First-principles data

Compound; Space group; System; expt.; Functional; Result
B2 TlBr; -; structure relaxed with r2SCAN+rVV10; smallest direct gap = 3.05 eV (optical); PBEsol-1/2; calculated least direct gap 3.46 eV
monoclinic CdIrBr6; C2/m; -; -; HSE06; calculated least direct gap 1.11 eV
orthorhombic C8H5NOS2; Pna21; -; -; HSE06; "calculated least direct gap 3.67 eV; calculated band gap with spin-orbit coupling 3.65 eV"
monoclinic BiMgVO5; P21/c; -; -; HSE06; "calculated least direct gap 4.44 eV; calculated band gap with spin-orbit coupling 4.25 eV; calculated least direct gap with spin-orbit coupling 4.30 eV"